First-principles data

GeNb$_{3}$S$_{6}$ (space group P6$_{3}$22); hybrid DFT (HSE06); calculated energy gap: 0.00 eV
Sc$_{6}$Co$_{5}$Ga (space group Immm); DFT (r2SCAN); calculated energy gap: 0.00 eV
Ga$_{4}$AlIn$_{3}$As$_{6}$Sb$_{2}$ (space group Cm); PBEsol+D3(BJ) (remark: doubtful: the gap is so narrow that the bands may be crossed or inverted); calculated energy gap: 0.03 eV
Mg$_{3}$PtGa$_{3}$Ge$_{2}$ (space group P$\bar{6}$2m), (10$\bar{1}$0) surface, d$_{slab}$ = 5.8 Å; hybrid DFT (HSE06); calculated energy gap: 0.00 eV
γ-NiB$_{4}$O$_{7}$; hybrid DFT (HSE06); calculated energy gap: 5.10 eV
BiZrSbO$_{6}$ (space group P$\bar{3}$1c); hybrid DFT (HSE06); calculated energy gap: 3.42 eV
CeZnSbN (space group P4/nmm); hybrid DFT (HSE06); calculated energy gap: 0.35 eV
Ti$_{4}$MoWC$_{4}$ (space group Pm), biaxial ε$_{∥}$ = +0.75%, (001) plane; DFT (PBEsol); calculated energy gap: 0.00 eV
W$_{2}$MoCrN$_{4}$ (space group P$\bar{6}$); hybrid DFT (HSE06) (remark: doubtful); calculated energy gap: 0.00 eV
LaCdAsO (space group R-3m); DFT (r2SCAN); calculated energy gap: 1.23 eV
Cs2RbYF6 (space group P-1); hybrid DFT (HSE06); calculated energy gap: 8.45 eV
ScPO$_{4}$ (space group P6$_{2}$22), lattice parameters set to AlPO$_{4}$ values; LAK; calculated energy gap: 5.46 eV [expt.: unstrained ScPO4 (I41/amd): optical gap = 7.5 eV (powder, exciton peak in VUV luminescence excitation spectrum)]
LiCo2IO6 (space group R3), +1.5% biaxial strain in the (10-10) plane, other dimensions held; DFT (PBEsol); calculated energy gap: 0.21 eV
TiO2 (space group P21/c); DFT (PBEsol); calculated energy gap: 3.33 eV [expt.: TiO2 (TiO2(B)): band gap = 3.0 eV (n-type)]
BiScTaO$_{6}$ (space group P4$_{2}$nm); hybrid DFT (HSE06); calculated energy gap: 0.00 eV
PbZn$_{2}$SnN$_{4}$ (space group Pmn2$_{1}$); hybrid DFT (HSE06); calculated energy gap: 0.60 eV
Zn$_{2}$SiO$_{4}$ (space group R$\bar{3}$); G0W0 with spin-orbit coupling; calculated energy gap: 5.99 eV [expt.: band gap = 5.4 eV (willemite)]
CaMgGa2Al (space group I-4m2); DFT (r2SCAN); calculated energy gap: 0.00 eV
UOCl$_{2}$ (space group Pbam); r²SCAN+U; calculated energy gap: 1.31 eV
C$_{12}$H$_{23}$NO$_{6}$ (space group P1); hybrid DFT (HSE06); calculated energy gap: 6.21 eV
Li$_{4}$InTcO$_{6}$ (space group C2); DFT (r2SCAN); calculated energy gap: 0.18 eV
WRu$_{3}$Al$_{2}$ (space group Cmmm); vdW-DF; calculated energy gap: 0.00 eV
Ba$_{3}$Sr$_{4}$O$_{7}$ (space group Immm); hybrid DFT (HSE06); calculated energy gap: 3.85 eV
SrBr$_{2}$·6H$_{2}$O (space group P321); r²SCAN+rVV10; calculated energy gap: 4.64 eV
NaBe4As3 (space group P4/mmm); hybrid DFT (HSE06); calculated energy gap: 0.77 eV
BaCaZnBi$_{2}$ (space group Cmc2$_{1}$), biaxial ε$_{∥}$ = +1%, (001) plane; hybrid DFT (HSE06); calculated energy gap: 0.40 eV
W2Re2TeSSe6 (space group No. 6); HISS; calculated energy gap: 0.00 eV
YSc$_{3}$Al$_{4}$O$_{12}$ (space group Pm); r²SCAN+D3(BJ)-ATM; calculated energy gap: 5.07 eV
Ti$_{2}$ZnN (space group P6$_{3}$/mmc), biaxial ε$_{∥}$ = -1%, (0001) plane; hybrid DFT (HSE06); calculated energy gap: 0.00 eV
Na$_{3}$GdI$_{2}$Br$_{4}$ (space group C2); hybrid DFT (HSE06); calculated energy gap: 4.27 eV
Li8InO6 (space group R-3); hybrid DFT (HSE06); calculated energy gap: 0.00 eV
HfTiVS$_{6}$ (space group P312); PBEsol+DMFT; calculated energy gap: 0.00 eV